r²SCAN predicts that InZnIrNi (space group F4̄3m) has a 400–700 nm absorption cross section per volume of a sphere in water in the small-particle limit of 21 μm²/μm³ and a 700–1350 nm absorption cross section per volume of a sphere in water in the small-particle limit of 6.6 μm²/μm³.

r²SCAN predicts that La3Te4 (space group I-43d) has a median phonon energy weighted by contribution to the resistivity at 77 K of 7.8 meV.

r²SCAN gives IrSc₆Se₂ (space group P6̄2m) an unscreened plasma frequency of 1.82 eV, an RMS Fermi velocity of 1.64 ×10⁵ m/s, a ρ_0λ product of 27.4 ×10⁻¹⁶ Ω m², a minimum plasma energy ħω_p of 1.38 eV, a Drude plasma energy (maximum over directions) of 2.47 eV and a figure of merit ρλ along the optimal transport axis of 17.1 ×10⁻¹⁶ Ω m².

r2SCAN+D3(BJ) predicts that CCl₃F₃Si (space group C2/m) (+2.4% uniaxial deformation along [100]) has a cell volume per atom of 21.0 Å³/atom. Measurements on unstrained CCl3F3Si (C2/m) find a volume of 21.24 Å³/atom (diffraction).

r²SCAN predicts that Pd₇Se₄ (space group P2₁2₁2) has a heat of formation of -0.30 eV per atom.

r²SCAN predicts that KSCN (space group Pbcm) has a one-dimensional r.m.s. amplitude of vibration of potassium atoms at 298 K of 0.171 Å, a one-dimensional r.m.s. amplitude of vibration of carbon atoms at 298 K of 0.153 Å, a one-dimensional r.m.s. amplitude of vibration of nitrogen atoms at 298 K of 0.179 Å and a one-dimensional r.m.s. amplitude of vibration of sulfur atoms at 298 K of 0.171 Å.

r²SCAN gives MnVAs (space group P4/nmm) a C11 of 136 GPa, a C12 of 115 GPa, a C13 of 59.3 GPa, a C33 of 281 GPa, a C44 of 56.1 GPa and a C66 of 92.4 GPa.

r2SCAN+DMFT at 600 K, paramagnetic gives TaYN₂ (space group Pnma) a correlation-induced mass enhancement calculated with DMFT of 1.04, a γ_DMFT per f.u. of 0.9 mJ/(mol K²), a DMFT instantaneous local magnetic moment of 1.54 Bohr magnetons, a long-time local moment from DMFT of 0.00 Bohr magnetons and a theoretical paramagnetic-phase band gap from dynamical mean-field theory of 0.0 eV.